Calculations on tetragonal Zr2Cu (I4/mcm, no. 140) with DFT-r2SCAN yield a mean atomic volume of 19.0 A^3/atom. Measurements on Zr2Cu (I4/mmm) find a volume of 19.33 Å³/atom (diffraction). Calculations on InZrCl4F (C2/m) with r2SCAN+rVV10 yield a mean atomic volume of 25.0 A^3/atom. With DFT-r2SCAN, we obtain for tetragonal RbPd4AuP2 (I4/mmm, no. 139) a mean atomic volume of 26.3 A^3/atom. Calculations on monoclinic Mg3H4F2 (C2/m, no. 12) with DFT-HSE06 yield a mean atomic volume of 15.2 A^3/atom. With DFT-r2SCAN, we obtain for K2Dy4Cu4S9 (C2/m) a mean atomic volume of 21.1 A^3/atom. Experimentally, it has a volume of 21.20 Å³/atom (diffraction). Calculations on HgGaCl4 (P-1) with r2SCAN+D4 yield a mean atomic volume of 27.3 A^3/atom. With optB86b-vdW, we obtain for orthorhombic BaPdTe2 (Cmcm, no. 63) a mean atomic volume of 33.2 A^3/atom. With DFT-r2SCAN, we obtain for rhombohedral LuOCl (R-3m, no. 166) a mean atomic volume of 18.8 A^3/atom. Calculations on tetragonal CoNiSn4 (P4/nmm, no. 129) with MACE-MPA-0 (machine-learned potential) yield a mean atomic volume of 20.2 A^3/atom. With DFT-r2SCAN, we obtain for CsCuC2 (P42/mmc) a mean atomic volume of 28.0 A^3/atom. With DFT-r2SCAN, we obtain for rocksalt PbS (ε_biax = +2.4% in the (001) plane) a mean atomic volume of 27.8 A^3/atom. In the lab, unstrained PbS (Fm-3m) shows a volume of 25.91 Å³/atom (150 K, diffraction). Calculations on Mg2Si (Fm-3m) (+0.5% biaxial strain in the (110) plane) with PET-OMAD-S (machine-learned potential) yield a mean atomic volume of 21.2 A^3/atom. When unstrained Mg2Si (Fm-3m) is measured, the volume is 21.34 Å³/atom (diffraction).